First-principles data

With r²SCAN+rVV10, we obtain for LuSBr [Pmmn] an rms atomic displacement of lutetium per Cartesian direction at 298 K of 0.100 Å, an rms atomic displacement of sulfur per Cartesian direction at 298 K of 0.100 Å and an rms atomic displacement of bromine per Cartesian direction at 298 K of 0.136 Å.
Calculations on the C(N) defect in CrSr2N3 [P-1] (site 2i at 0.31 0.92 0.49) with r²SCAN with HSE06 band edges yield a zero-phonon line for hole capture in charge state -1 of 1.34 eV, a reorganisation energy λ for hole capture by a centre of charge -1 of 0.36 eV, a mean phonon energy of the q → q + 1 hole-capture transition with q = -1 of 72 meV, a lower limit on the Huang–Rhys factor for hole capture by a center of charge -1 of 5.0, a classical activation energy for non-radiative capture of a hole by the defect with charge -1 of 0.68 eV and a photoluminescence peak energy for radiative recombination of a valence-band hole with the defect in charge state -1 of 0.98 eV.
With r²SCAN+rVV10, we obtain for D019 GaTi3 a volume of 16.0 A^3/atom. As measured, GaTi3 (P63/mmc) has a volume of 16.54 Å³/atom (diffraction).
With sX-LDA, we obtain for KPdS6Br [P312] a theoretical energy gap of 0.00 eV.
Calculations on Ta2Ge [I4/mmm] with MS-B86bl yield an enthalpy of formation of -0.20 eV atom⁻¹.
Calculations on ZnMg2S3 [Cmc2_1] with derived from G0W0 from HSE06 yield a G0W0 correction to the HSE06 band gap of 0.94 eV.
With r²SCAN, we obtain for Ga2ZnRuSr [P4/mmm] a Drude plasma energy ħΩ_p of 3.06 eV, a root-mean-square Fermi velocity of 5.34 ×10⁵ m/s, a ρλ of 32.3 ×10⁻¹⁶ Ω m², a smallest intraband plasma frequency of 2.90 eV, a Drude plasma energy (maximum over directions) of 3.14 eV and a ρλ along the most favorable axis of 31.2 ×10⁻¹⁶ Ω m².
With r²SCAN, we obtain for Pt2BiLiO4 [P4/nmm] a principal EFG component Vzz at the Li site of -0.04 ×10²¹ V/m², a ηQ(Li) of 0.00, a Li quadrupolar coupling constant CQ (absolute value) of 0.039 MHz, a highest pure quadrupole resonance frequency of lithium of 0.020 MHz, a principal EFG component Vzz at the Bi site of -39.0 ×10²¹ V/m² and a ηQ(Bi) of 0.00.
Calculations on ordered In0.5Al0.5S [C2/c] with r²SCAN+rVV10 yield a conduction-band effective mass along c of 0.083 m_0, an effective electron mass along a* of 0.49 m_0 and an electron m* (∥ b) of 0.56 m_0.
With r²SCAN with HSE06's shift, we obtain for a-Al2O3-SiO2-HfO2 (15.4 mol% SiO2 and 13.7 mol% HfO2, balance Al2O3) (remark: a learned potential made the glass) a theoretical Tauc optical gap of 6.07 eV and a n at 633 nm of 1.703.
Calculations on CaP7 [P2_1/c] with r²SCAN+SOC yield a magnitude of the valence-band spin splitting of 0.00 meV, a spin-splitting parameter α of the valence band of 0.00 eV Å, a CB spin splitting of 0.00 meV and a spin-splitting coefficient α for conduction electrons of 0.00 eV Å.
Calculations on MnCrCaP2 [I-4m2] with r²SCAN yield a modulus of rigidity of 32.6 GPa, a modulus of elasticity of 82.3 GPa, a transverse contraction ratio of 0.26, a density of 3.94 g/cc, an incompressibility K of 54.5 GPa and a universal anisotropy factor AU of 1.3.
Calculations on Hg2Sc6N [Fm-3m] with GGA-PBEsol yield a modulus of rigidity of 59 GPa and a modulus of elasticity of 146 GPa.
With GAM, we obtain for Sn4PbSe5 [C2/m] (-1.2% biaxial strain in the (001) plane) a volume of 30.4 A^3/atom.
Calculations on the V(Mg) defect in ordered Mg0.25Cd0.75Te [P-43m] (in the growth that favours it most) with r²SCAN+rVV10 with HSE06 band edges (remark: further charges may be stable) yield a defect formation energy with EF halfway between the VBM and CBM of 1.25 eV.
Calculations on Pt8Cu [I4/mmm] with AM05 yield a near-Fermi-level density of states (DOS, window half-width ≈ 0.2 eV) of 1.323 states/eV per atom.